SnSi5 [I-4m2], +3% biaxial strain in the (001) plane / PBEsol / volume 22.9 Å3/atom
lithium iodide (LiI) [Fm-3m], -2% uniaxial strain along [001] / PBE+SOC / volume 27.1 Å3/atom [measured: unstrained LiI (Fm-3m): volume = 27.00 Å³/atom (diffraction)]
Nd3Au3Sb4 [I-43d] / r2SCAN+rVV10 / volume 25.2 Å3/atom
ordered Mg0.5Zn0.5O [P3m1] / PBEsol / volume 11.9 Å3/atom
NiFeGa2S5 [R3m] / r2SCAN+rVV10 / volume 18.5 Å3/atom
Li4(O2)F3 [R-3m] / r²SCAN / volume 8.3 Å3/atom
PdPtF6 [R-3] / PBE / volume 14.2 Å3/atom [measured: volume = 13.11 Å³/atom (diffraction)]
rock-salt strontium sulfide [Fm-3m] / PBEsol / volume 26.6 Å3/atom [measured: volume = 27.27 Å³/atom (diffraction)]
Ti3MoAl2 [P-3m1] / PBE / volume 16.1 Å3/atom
Ca2CuN2 [I4/mmm] / r²SCAN / volume 15.4 Å3/atom
BaCd3O4 [Pm-3m] / PET-OMAD-S (machine-learned potential) / volume 15.1 Å3/atom
ordered ZnS0.5Se0.5 [P-4m2], -2% biaxial strain in the (001) plane / PBEsol / volume 20.3 Å3/atom
Ba2PdPtH6 [I4/mmm] / HSE06 / volume 13.8 Å3/atom
Cr2Ti2CN3 [R-3m] / r²SCAN / volume 9.4 Å3/atom
Fr2KYCl6 [Fm-3m] / r2SCAN+rVV10 / volume 34.3 Å3/atom
lithium gallium hydride (LiGaH4) [I-4] / r²SCAN / volume 14.1 Å3/atom
Al3AsSb2 [P3m1], +1.5% uniaxial strain along [0001] / PBEsol / volume 27.4 Å3/atom
zinc-blende gallium arsenide, +1.2% biaxial strain in the (001) plane / Tersoff (force field) / volume 22.9 Å3/atom [measured: unstrained GaAs (F-43m): volume = 22.59 Å³/atom (diffraction)]
cuprous ferrite (CuFeO2) [Pna21] / r2SCAN+rVV10 / volume 11.4 Å3/atom [measured: CuFeO2 (R-3m): volume = 11.41 Å³/atom (diffraction)]
tellurium disulfide (TeS2) [P-3m1] / r²SCAN / volume 25.9 Å3/atom
ZnIn4SeS4 [R3m] / r2SCAN+rVV10 / volume 25.9 Å3/atom
ordered Ta0.75Nb0.25P [C2] / PET-OMAD-S (machine-learned potential) / volume 15.5 Å3/atom
KTaBr3Cl3 [R3m] / HSEsol / volume 33.5 Å3/atom
GdFe2H6 [F-43m] / HSE06 / volume 8.1 Å3/atom
EuIrSn2 [Cmcm] / r²SCAN / volume 23.2 Å3/atom
griceite (lithium fluoride), +2% uniaxial strain along [001] / r²SCAN / volume 7.9 Å3/atom [measured: unstrained LiF (Fm-3m): volume = 8.17 Å³/atom (diffraction)]
gold(I) chloride (AuCl) [Ibam] / r2SCAN+rVV10 / volume 24.4 Å3/atom
2H-aluminum phosphide / PBEsol / volume 20.4 Å3/atom
K2TaTlPo4 [I-42m] / r2SCAN+rVV10 / volume 38.8 Å3/atom
ordered Sn0.5Ge0.5 [F-43m], +1.6% biaxial strain in the (001) plane / r²SCAN / volume 29.3 Å3/atom
SrAuIn [Pnma] / r²SCAN / volume 26.3 Å3/atom
K2Mn3S4 [C222] / PBE / volume 22.7 Å3/atom